Formation energy: calculated and measured

Sc2Co (I4/mcm)
- lab: -80.09 kJ/mol, or -0.2767 eV/atom (formation enthalpy, powder, direct synthesis calorimetry)
- calculated, DFT-PBEsol: -0.258 eV/atom
- calculated, DFT-PBE: -0.256 eV/atom
- calculated, DFT-HSE06: -0.063 eV/atom

brannerite-type MgV2O6 (C2/m)
- lab: -2208.3 kJ/mol, or -2.5431 eV/atom (formation enthalpy, 298 K)
- lab: -526.19 kcal/mol, or -2.5353 eV/atom (formation enthalpy, 298 K)
- lab: -2200.5 kJ/mol, or -2.5341 eV/atom (formation enthalpy, 298 K)
- calculated, DFT (LDA): -2.746 eV/atom
- calculated, DFT-r2SCAN: -2.663 eV/atom
- calculated, DFT-PBEsol: -2.501 eV/atom

SiS2-type BeBr2
- lab: -369.9 kJ/mol, or -1.278 eV/atom (formation enthalpy, 298 K)
- lab: -88.4 kcal/mol, or -1.28 eV/atom (formation enthalpy, 298 K)
- calculated, DFT-HSE06: -1.167 eV/atom
- calculated, DFT-PBE: -1.043 eV/atom
- calculated, DFT-PBEsol: -1.012 eV/atom

NaSO2 (P2/c)
- lab: -294.5 kcal/mol for Na2S2O4, or -1.596 eV/atom (formation enthalpy, 298 K)
- calculated, MACE-MPA-0 (machine-learned potential): -1.592 eV/atom
- calculated, DFT-r2SCAN: -1.538 eV/atom
- calculated, DFT-PBEsol: -1.505 eV/atom